Simulation summary

r2SCAN+rVV10 with HSE06 band edges run on film of KAuO2(001) [Pmmm] on RuAl2(111) [Fddd] finished: VBM of the film relative to the substrate = -1.19 eV, CBM of the film relative to the substrate = 1.12 eV
r2SCAN run on RbAg2Ca2F7 (C2/m) finished: energy above the ground-state hull = 72 meV/atom, cohesive energy = 4.33 eV atom⁻¹, ρ_calc = 4.31 g/cm3
r2SCAN run on Zn3CdO4 (P3m1) finished: theoretical band-gap energy = 0.59 eV [experiment: Zn3CdO4 (alloy, P63mc): band gap 2.46 eV (film, near-band-edge luminescence)]
r2SCAN run on Au2Ni3La (P6/mmm) finished: mean Bader basin volume V_Bader of La = 20.5 Å3, mean Bader basin volume V_Bader of Ni = 14.1 Å3, mean Bader basin volume V_Bader of Au = 19.3 Å3
r2SCAN run on TbNi4B (P6/mmm) finished: electrical resistivity at 300 K = 18.0 μΩ cm
r2SCAN run on Ga2La4Ge5 (P2/m) finished: elastic constant C46 = -0.9 GPa
r2SCAN run on IrSrO4 (C2/c) finished: ρ_calc = 6.32 g/cm3, formation energy ΔE_cp relative to the most competing phases = 22 meV/atom, cohesive energy = 5.00 eV atom⁻¹
r2SCAN+rVV10 run on melt-quenched amorphous hafnium barium lanthanum oxide (Hf0.4Ba0.34La0.26O1.53) (remark: a learned potential made the glass; this method failed its lab check; its conductivities tend to be low) finished: k_AF (T = 100 K) = 0.356 W/m·K, k_AF (T = 150 K) = 0.457 W/m·K, k_AF (T = 200 K) = 0.526 W/m·K, k_AF (T = 250 K) = 0.573 W/m·K, k_AF (T = 400 K) = 0.643 W/m·K, k_AF (T = 500 K) = 0.664 W/m·K
r2SCAN run on Cs2PdN4O12 (P21/c) finished: energy above the ground-state hull = 0.0 meV/atom, cohesive energy = 3.82 eV atom⁻¹, ρ_calc = 3.10 g/cm3
r2SCAN with spin–orbit coupling run on SiAsS3 (C2/m) finished: intrinsic conductivity normalised by the scattering time τ along the axis of highest σ at 900 K = 0.00011 ×10¹⁸ per Ω m s, second-highest principal conductivity over scattering time at 900 K without doping = 9.1e-05 ×10¹⁸ per Ω m s, σ/τ (no doping, third principal direction, T = 900 K) = 4.2e-05 ×10¹⁸ per Ω m s
r2SCAN with spin–orbit coupling run on Bi2SrBaO6 (P21), conduction electrons (remark: The undoped crystal's own electrons and holes change the coefficient by 10 μV/K or more up to 10¹⁸ per cm³ at 600 K and up to 10¹⁹ at 900 K, and the second set's often at heavier doping and lower temperature too. Those values hang on the gap, and on giving electrons and holes the same relaxation time. r2SCAN usually makes a gap too narrow. HSE06 gives these bands a gap of 1.00 eV) finished: largest ratio of power factor to scattering time at 300 K = 6.1 ×10¹⁰ W/(m K² s), largest ratio of power factor to scattering time at 600 K = 21 ×10¹⁰ W/(m K² s), largest ratio of power factor to scattering time at 900 K = 40 ×10¹⁰ W/(m K² s)
HSE06 run on HgK4As2 (R-3m) finished: theoretical E_g^dir = 1.49 eV, theoretical E_gap with SO coupling = 1.41 eV, theoretical E_g^dir (with SOC) = 1.41 eV
r2SCAN run on NpMgSr2O6 (P21/c) finished: conduction-band density-of-states effective mass = 20 m_0, effective DOS N_c (T = 300 K) = 2.3e+21 cm⁻³, E(next same-spin CB) − E(lowest CB) = 0.00 eV, m_h* (DOS) = 41 m_0, effective DOS N_v (T = 300 K) = 6.6e+21 cm⁻³, VB1–VB2 splitting in the spin channel of the VBM = 0.67 eV
HSE06 run on Li2YNpCl8 (P2/m) finished: theoretical E_g^dir = 3.17 eV
r2SCAN+rVV10 run on Sr3GeO (Imma) finished: nearest-neighbour bond length d(Sr–O) = 2.53 Å, nearest-neighbour bond length d(Sr–Ge) = 3.16 Å
r2SCAN+rVV10 run on ScAgRbCl6 (C2) finished: net magnetization = 0.11 Bohr magnetons per atom